Computed values

r2SCAN predicts that olivine-type calcium thiosilicate has an elastic stiffness constant C44 of 25.6 GPa, an elastic stiffness constant C55 of 24.3 GPa and an elastic stiffness constant C66 of 18.5 GPa. r2SCAN predicts that LaFe8Si5 (space group I4/mcm) has an on-site magnetic moment m_La of -0.17 μB. r2SCAN gives Ba2LaVO6 (space group Fm-3m) a me* of 1.10 mₑ. r2SCAN+rVV10 gives CsTlI2 (space group P4/mmm) a me* of 0.44 mₑ. PBEsol predicts that Nb5Pd (space group Cmmm) has a min. optical phonon freq. at Γ (imag. as negative) of 112.3 cm⁻¹. RS-DDH gives CdZn3S3Se (space group R3m) (in the MgZn3S3Se lattice) a calculated lowest direct bandgap of 2.646 eV. r2SCAN gives cubic Laves phase SmRh2 a number of 5d electrons per samarium atom in filled states of 2.1, an EF-referenced center of mass of the occupied Sm 5d partial DOS of -2.59 eV, a number of 4d electrons per rhodium atom in filled states of 8.3 and an EF-referenced center of mass of the occupied Rh 4d partial DOS of -2.48 eV. r2SCAN predicts that Sc3CuSi2 (space group Pnma) has an average Bader volume per Sc atom of 12.2 Å³, an average Bader volume per Cu atom of 18.6 Å³ and an average Bader volume per Si atom of 27.6 Å³. r2SCAN predicts that γ-zinc(II) chloride has an atomic volume of 25.0 Å³/atom. In the lab, ZnCl2 (P21/c) shows a volume of 25.10 Å³/atom (diffraction). r2SCAN+rVV10 shifted to the HSE06 gap gives Cu2PuBr8 (space group C2/m) a long-wavelength index of refraction of 2.46, an electronic dielectric constant of 6.06, a Δn (long-wavelength limit) of 0.960, a birefringence at 589 nm of 3.545 and a photon energy hν at the 1 per micron onset of direct absorption of 1.47 eV. r2SCAN gives Hf4CuC2 (space group Cmcm) a Hf 5d projected DOS at the Fermi level (states/eV per Hf atom) of 0.54, a Cu 3d projected DOS at the Fermi level (states/eV per Cu atom) of 0.14 and a C 2p projected DOS at the Fermi level (states/eV per C atom) of 0.097. HSE06 + spin-orbit coupling gives electrons in hexagonal diamond Si (space group P63/mmc) a Seebeck coefficient S at room temperature and doping concentration 1e+18 cm⁻³ of -499 uV/K, a Seebeck coefficient S at room temperature and doping concentration 1e+19 cm⁻³ of -303 uV/K, a Seebeck coefficient S at room temperature and doping concentration 1e+20 cm⁻³ of -129 uV/K and a Seebeck coefficient S at room temperature and doping concentration 1e+21 cm⁻³ of -54 uV/K. r2SCAN+rVV10 predicts that La3CBi (space group Cmmm) has a g(EF) of 0.68 per eV per atom. r2SCAN+rVV10 predicts that the (101) TlBi15O8F32 surface (space group P1) has a surface energy σ of 0.56 J/m^2. r2SCAN predicts that AgMnZrS4 (space group Imma) has a formation energy from the elements of -1.12 eV per atom. r2SCAN predicts that SrNbIr (space group P4/nmm) has an unscreened Drude ħω_p of 3.94 eV, a lowest principal unscreened plasma frequency of 1.45 eV, a position of the lowest plasmon resonance of 12.29 eV, a total solar absorptance of an opaque surface of 56 %, a VLT (10 nm film) of 39 % and a width of the hyperbolic region of 0.00 eV. LDA predicts that KLi2As (space group R-3m) has a calculated lowest direct bandgap of 0.488 eV. r2SCAN predicts that BaSr2GaO4F (space group I4/mcm) has a u_rms of O along c at 298 K of 0.085 Å, a u_rms,⊥c(O, 298 K) of 0.099 Å, a u_rms of F along c at 298 K of 0.111 Å and a u_rms,⊥c(F, 298 K) of 0.090 Å. WC predicts that the (001) FePt2 surface (space group I4/mmm) (17.0 Å thick) (remark: doubtful) has an E_MCA (positive: easy axis, negative: easy plane) of 1.848 meV per atom. HSE06 gives 24R-carborundum a calculated E_gap of 2.63 eV. Experimentally, it has a band gap of 2.73 eV (24R, indirect, exciton energy gap (exciton binding energy not added), low temperature, optical absorption and luminescence). r2SCAN gives Ni6Rh7 (space group R-3m) a formation energy from the elements of 0.39 eV per atom. r2SCAN+rVV10 predicts that P63mc GaN(11-20) on Pbca HfO2(011) has a work per unit area to separate the interface into two free surfaces of 1.60 J/m^2, a shortest film–substrate distance of 1.88 Å and an interfacial dipole of 0.619 eV. r2SCAN gives NiPd3Zn12 (space group P4/mmm) an optical absorption per unit volume of a small spherical particle in water between 400 and 700 nm of 23 μm²/μm³ and an optical absorption per unit volume of a small spherical particle in water between 700 and 1350 nm of 1.9 μm²/μm³. r2SCAN predicts that BaSrMgAs2 (space group Cmc21) has an a-axis lattice constant of 4.543 Å, a b lattice parameter of 17.57 Å, a cell length c of 7.666 Å, a mass density of 4.333 g/cm3 and a nearest-neighbor distance averaged over all atoms of 2.899 Å. CAM-B3LYP+SOC gives AgCuCdSiTe4 (space group I-4) an elastic stiffness coefficient c33 of 61.50 GPa, an elastic stiffness coefficient c44 of 28.40 GPa, a Poisson's ratio (Hill) of 0.296, a polycrystalline longitudinal elastic wave velocity vl of 3.646 km/s, a vt (polycrystal) of 1.961 km/s and a Debye characteristic temperature from elastic data of 209.0 K. r2SCAN gives SrAs2P (space group C2/m) a mass density of 4.56 g/cm3, a signed distance to the hull of all other phases (positive above) of 11 meV per atom and a cohesive energy per atom of 3.47 eV per atom. r2SCAN+rVV10 predicts that C7H7N5 (space group P21/c) has a hole mass along the b-axis of 5.4 mₑ, a valence-band hole effective mass at an angle of 10° to the reciprocal axis a* of 7.7 mₑ and a m* of holes at 10° from the c-axis of 14 mₑ. r2SCAN gives SrRhCd2 (space group Cmcm) an atomic volume of 23.6 Å³/atom. PBEsol predicts that CeC2 (cerium dicarbide) (space group I4/mmm) has a near-Fermi-level density of states (DOS, window half-width ≈ 0.2 eV) of 1.353 states/eV per atom and a Fermi-surface average of vF of 1.934 10⁵ m/s. r2SCAN+rVV10 predicts that BiSn5Te4 (space group I4/mmm) has a formation energy from the elements of -0.20 eV per atom. r2SCAN gives LaCuZnIn (space group F-43m) an unscreened Drude ħω_p of 5.60 eV, a position of the lowest plasmon resonance of 12.73 eV, a LSPR quality factor −ε′/ε″ (λ = 633 nm) of 0.61, a total solar absorptance of an opaque surface of 38 %, a VLT (10 nm film) of 29 % and an avg. Im ε_inter for λ from 800 to 2500 nm of 22. OFR2 gives Ti2Ru3PtAl2 (space group P4/mmm) a calculated E_gap of 0.00 eV.